DFT results

| formula | symmetry | case | method | remark | result | measured |
|---|---|---|---|---|---|---|
| Na2ThP2 | #164 | - | PBEsol | - | lowest optical phonon at the zone centre (negative if imaginary) 124.6 cm⁻¹; mean electronic relative permittivity 9.733; long-wavelength refractive index (mean over directions) 3.120 | - |
| Mg8Rh2Pd | #12 | - | r²SCAN | - | width of hyperbolic range 0.00 eV; mean interband ε2 from 800 to 2500 nm 37 | - |
| ordered Mg0.25Cd0.5Hg0.25S | #121 | uniaxially strained by -0.8% along [100] | revTPSS | - | calculated smallest direct gap 1.329 eV | - |
| Ni3Zn2In | #123 | - | r²SCAN | - | volume 13 Å³/atom | - |
| C18H15BrF3NO | #1 | - | r²SCAN+rVV10 shifted to the HSE06 gap | - | refractive index at 589 nm (along b) 1.63; refractive index at 589 nm (at 10° from a) 1.75; refractive index at 589 nm (at 25° from c) 1.94 | - |
| Mn2GaC | R-3m | - | r²SCAN | - | states at the Fermi level 0.27 per eV per atom | - |
| LiCa2InCl6 | R3 | - | r²SCAN+rVV10 | - | energy above hull 57 meV/atom; cohesive energy 3.91 eV/atom; density 2.60 g/cm³ | - |
| TlCu3S2 | P-3m1 | temperature: 900, bands: hse06, carriers: holes, doping: 19 | AMSET without the carriers' screening of phonons (r²SCAN's bands fitted to HSE06's, with spin-orbit coupling) | - | mobility of holes at 900 K by AMSET 3 cm²/(V s); mobility of holes at 900 K by AMSET along the second-best axis 4 cm²/(V s); share of polar phonons in the pure crystal's scattering of holes at 900 K 98 %; rate at which polar phonons scatter holes in the pure crystal at 900 K 622.0 per ps; mobility with 10¹⁹ holes per cm³ at 900 K by AMSET 3 cm²/(V s); conductivity with 10¹⁹ holes per cm³ at 900 K by AMSET 4 S/cm | - |
| PrFeO4 | Cmc21 | - | HSE06 | 4f levels left out | calculated band gap 0.5 eV | - |
| Y3Ni2MnAl3 | P-62m | spins parallel | LDA | doubtful | volume 17 Å³/atom | - |
| LaSbS2Br2 | #14 | - | vdW-DF2 | - | volume 32 Å³/atom | volume = 28.48 Å³/atom (diffraction) |
| Cr8O21 | #1 | - | HSE06 | - | calculated band gap 2.5 eV | - |
| CaRh4As2 | #136 | - | r²SCAN | - | reflectance (450 nm) 58 %; reflectance (550 nm) 64 %; reflectance (633 nm) 65 %; reflectance (650 nm) 64 % | - |
| Ag2MgSnS4 | #111 | Sn-site Sb | r²SCAN with HSE06 band edges | - | emission width at 300 K (hole capture at charge 0) 0.34 eV | - |
| Y3VPt12 | #123 | - | r²SCAN | - | magnetisation 0.038 T; spin polarisation at Fermi level 17 % | - |
| Zr2Pt3CuSi4 | P-4m2 | - | r²SCAN | - | permittivity at 633 nm (ε1) 6.9; permittivity at 633 nm (ε2) 19 | - |